| crystal | space group | case | functional | remark | result | experiment |
|---|---|---|---|---|---|---|
| orthorhombic Sr₃Au₄In₄ | Immm | - | r²SCAN | - | energy above the ground-state hull 0.0 meV/atom; cohesive energy per atom 3.30 eV per atom; density of states at the Fermi energy 0.36 per eV per atom; band value of the electronic specific heat coefficient 9.2 mJ/(mol K²); ρ_calc 8.93 g/cm3; formation energy with SOC -0.708 eV per atom | - |
| monoclinic ErCl₃ | C2/m | - | r²SCAN+rVV10 | - | lattice vibrational entropy at 50 K 28.0 J/(mol K); lattice vibrational entropy at 100 K 62.8 J/(mol K); lattice vibrational entropy at 200 K 116.4 J/(mol K); lattice vibrational entropy at 298 K 152.8 J/(mol K); lattice vibrational entropy at 600 K 220.4 J/(mol K); lattice vibrational entropy at 1000 K 270.8 J/(mol K) | standard entropy = 175.1 J/(mol K) (298.15 K, quoted from Konings and Kovács's 2003 assessment) |
| tetragonal Cs₃Cu₂F₇ | I4/mmm | - | r²SCAN | - | energy above the ground-state hull 53 meV/atom; cohesive energy per atom 3.74 eV per atom; density of states at the Fermi energy 0.14 per eV per atom; band value of the electronic specific heat coefficient 4.0 mJ/(mol K²); ρ_calc 5.30 g/cm3 | - |
| hexagonal Co₃Ni(0001) slab | P6₃/mmc | 7.9 Å film | PBEsol+DMFT | - | electronic specific heat coefficient 115.92 mJ/(mol K²) | - |
| NiCu6Sn | Pmmn | - | PET-MAD, harmonic, at constant volume, on a structure that the potential relaxed and DFT didn't | - | constant-volume heat capacity C_V at 298 K (MLIP, harmonic approximation) 188.8 J/(mol K) | - |
| monoclinic AgGaO₂ | C2/m | - | r²SCAN | - | average linear thermal expansion coefficient at 300 K 7.293 ppm/K; macroscopic Grüneisen parameter at 300 K 1.253; constant-pressure heat capacity (Cp) at 300 K 79.76 J/(mol K); entropy at 298.15 K 89.08 J/(mol K) | - |
| orthorhombic ordered Hf₀.₁₂₅Zr₀.₇₅Ti₀.₁₂₅ | Amm2 | - | r²SCAN | - | energy above the ground-state hull 51 meV/atom; cohesive energy per atom 5.61 eV per atom; density of states at the Fermi energy 0.78 per eV per atom; band value of the electronic specific heat coefficient 1.85 mJ/(mol K²); ρ_calc 7.11 g/cm3; formation energy with SOC 0.038 eV per atom | - |
| tetragonal YbSe₂ | P4/nmm | - | r²SCAN | - | energy above the ground-state hull 40 meV/atom; cohesive energy per atom 3.93 eV per atom; density of states at the Fermi energy 1.48 per eV per atom; band value of the electronic specific heat coefficient 10.47 mJ/(mol K²); ρ_calc 8.06 g/cm3; formation energy with SOC -1.583 eV per atom | - |
| CrB-type ScGa | - | - | r²SCAN | - | lattice vibrational entropy at 50 K 4.8 J/(mol K); lattice vibrational entropy at 100 K 19.8 J/(mol K); lattice vibrational entropy at 200 K 46.6 J/(mol K); lattice vibrational entropy at 298 K 64.8 J/(mol K); lattice vibrational entropy at 600 K 98.6 J/(mol K); lattice vibrational entropy at 1000 K 123.8 J/(mol K) | - |
| tetragonal ErNiB₄ | I4/mmm | - | r²SCAN | - | energy above the ground-state hull 0.0 meV/atom; density of states at the Fermi energy 0.27 per eV per atom; band value of the electronic specific heat coefficient 3.84 mJ/(mol K²); ρ_calc 7.59 g/cm3 | - |
| CuZnP | C2 | - | r²SCAN | - | energy above the ground-state hull 70 meV/atom; cohesive energy per atom 3.06 eV per atom; density of states at the Fermi energy 0.015 per eV per atom; band value of the electronic specific heat coefficient 0.12 mJ/(mol K²); ρ_calc 5.70 g/cm3 | - |
| cubic Ti₃SnC | Pm3̄m | - | PBEsol+DMFT | - | electronic specific heat coefficient 12.980 mJ/(mol K²) | - |
| rhombohedral InGeTe | R3̄m | - | r²SCAN+rVV10 | - | energy above the ground-state hull 38 meV/atom; cohesive energy per atom 3.32 eV per atom; density of states at the Fermi energy 0.013 per eV per atom; band value of the electronic specific heat coefficient 0.09 mJ/(mol K²); ρ_calc 5.61 g/cm3; formation energy with SOC -0.252 eV per atom | - |
| amorphous As28Ga12Ge11Se49 | - | - | r²SCAN+rVV10 | a learned potential made the glass | S_vib(300 K) 4.69 k_B per atom; ZPE 27.9 meV/atom | - |
| orthorhombic Ba₃BiO₃Cl₃ | Pnma | - | r²SCAN+rVV10 | - | isochoric heat capacity C_V at T = 50 K 89 J/(mol K); isochoric heat capacity C_V at T = 100 K 157 J/(mol K); isochoric heat capacity C_V at T = 200 K 208 J/(mol K); isochoric heat capacity C_V at T = 298 K 227 J/(mol K); isochoric heat capacity C_V at T = 600 K 243 J/(mol K); isochoric heat capacity C_V at T = 1000 K 247 J/(mol K) | - |
| Mg2Zn | Pnma | - | r²SCAN | - | energy above the ground-state hull 25 meV/atom; cohesive energy per atom 1.69 eV per atom; density of states at the Fermi energy 0.36 per eV per atom; band value of the electronic specific heat coefficient 2.55 mJ/(mol K²); ρ_calc 3.30 g/cm3 | - |